Q: What electron mass has been measured for InAs (F-43m, zinc blende)?
A: 0.03 m_e.